DFT results

Cu1 Fe2 Zr6 (space group Immm)
functional: DFT-r2SCAN
smallest iron–iron separation d_min: 2.10 angstrom
Zr–Fe nearest-neighbor distance: 2.53 angstrom
Zr–Cu nearest-neighbor distance: 2.80 angstrom

Ga2 Mg2 S5 (space group P3̄m1)
functional: r²SCAN+rVV10
average volume per atom: 20 A^3/atom

Cs3LiCr2Br9 (space group P-3m1)
functional: r²SCAN+U+rVV10
magnetisation μ0M: 0.18 T

LiBa3TcO6 (space group C2/c)
functional: DFT-r2SCAN
enthalpy of formation: -2.5 eV per atom

Cs3Li2YBr9 (space group P-3m1)
functional: r²SCAN+rVV10
magnetization M: 0.1 Bohr magnetons per atom

Se1 Te2 Zn3 (space group Cc), (133̄) surface
functional: r²SCAN+rVV10
surface energy per unit area: 0.5 J m-2

Au2 Zr1 (space group I4/mmm), (101) surface, Zr-terminated, with Au beneath
functional: DFT-r2SCAN
work function φ: 3.4 eV

C (space group Fd3̄m), complex formed by substitutional Ge and substitutional Ge
functional: DFT-HSE06
net spin magnetic moment ms at defect charge +1: 1 μB
net spin magnetic moment ms at defect charge 0: 0 μB

Mg1 O6 Te1 Zr1 (space group P3̄1c)
functional: DFT-r2SCAN
C11: 267 GPa
C12: 131 GPa
C13: 58.9 GPa
C33: 144 GPa
C44: 50.8 GPa
C15: -13.2 GPa

Cu1 Hf1 In1 Se4 (space group Imma)
functional: DFT-r2SCAN
average volume per atom: 24 A^3/atom

Hf1 O8 Si1 Sn2 (space group Cmm2)
functional: DFT-PBEsol
long-wavelength refractive index n∞ averaged over polarisation directions: 2.104

Au1 B1 Ni1 (space group Pmmm)
functional: DFT-r2SCAN
magnetization M: 0.0 Bohr magnetons per atom

ScMg5In2 (space group Amm2)
functional: DFT-r2SCAN
C11: 92.2 GPa
C12: 25.6 GPa
C13: 33.9 GPa
C22: 99.0 GPa
C23: 29.1 GPa
C33: 81.3 GPa

Al1 Lu1 Ni1 (space group P6̄2m)
functional: DFT-r2SCAN
electrical resistivity along the a axis at 300 K: 40 μΩ cm
c-axis resistivity at 300 K: 16 μΩ cm

YZrFe10 (space group Pmmm)
functional: DFT-r2SCAN
Y-site Vzz: 7.19 ×10²¹ V/m²
yttrium electric field gradient (EFG) asymmetry parameter: 0.01
Zr-site Vzz: 10.1 ×10²¹ V/m²
zirconium electric field gradient (EFG) asymmetry parameter: 0.09
magnitude of e²qQ/h at the Zr site: 42.9 MHz
highest ν_NQR(Zr): 12.9 MHz

Ag1 Al1 Se2 (space group P4₂/m)
functional: DFT-HSE06
calculated bandgap energy: 3.3 eV
observed: Ag1 Al1 Se2 (I-42d): band gap 2.55 eV

O4 W1 Zn1 (space group C2/c), hole carriers
functional: r²SCAN + SOC
Seebeck coefficient α for a doping density of 1e+18/cm³ at 300 K: 620 uV/K
Seebeck coefficient α for a doping density of 1e+19/cm³ at 300 K: 422 uV/K
Seebeck coefficient α for a doping density of 1e+20/cm³ at 300 K: 231 uV/K
Seebeck coefficient α for a doping density of 1e+21/cm³ at 300 K: 81 uV/K

CuAl2-type Cr₂B
functional: DFT-PBEsol
average volume per atom: 9 A^3/atom
observed: volume 9.67 Å³/atom (diffraction)

Ag2 Rb2 Se4 U1 (space group C2/m)
functional: r²SCAN+rVV10
largest spin magnetic moment in an atom-centered sphere: 2.04 μB

Ca1 Pd4 Pt2 (space group I4/mmm)
functional: DFT-r2SCAN
real part ε1 of the complex permittivity for 633 nm light: -7.5
ε2 at 633 nm: 16

Be12 Nb1 (space group I4/mmm), (110) surface, terminated by half a layer of Be, with 2 Be and 2 Be beneath
functional: DFT-r2SCAN
tensile surface stress τ averaged over in-plane directions: 2.3 N/m

Mg1 Rh2 V1 (space group P4/mmm)
functional: DFT-r2SCAN
Mg-site Vzz: -0.01 ×10²¹ V/m²
V-site Vzz: -1.70 ×10²¹ V/m²
vanadium electric field gradient (EFG) asymmetry parameter: 0.91
magnitude of e²qQ/h at the V site: 2.14 MHz
highest ν_NQR(V): 0.419 MHz
Rh-site Vzz: -2.03 ×10²¹ V/m²

K2 O4 U1 (space group I4/mmm), interstitial H
functional: DD-RSH-CAM
(+/0) charge transition level above the VBM: 3.00 eV
(+/0) charge transition level below the CBM: 3.22 eV

β1-K₂UF₆
functional: r²SCAN+U shifted to the HSE06 gap
threshold energy for direct absorption of 1 per micrometer: 4.33 eV
calculated blueshift of the absorption onset from the bandgap: 0.76 eV
threshold energy for direct absorption of 10 per micrometer: 6.56 eV
coefficient of direct absorption for 589 nm light: 0.00 per μm
theoretical maximum power conversion efficiency of a 0.5 μm thick solar cell from direct absorption: 0.1 %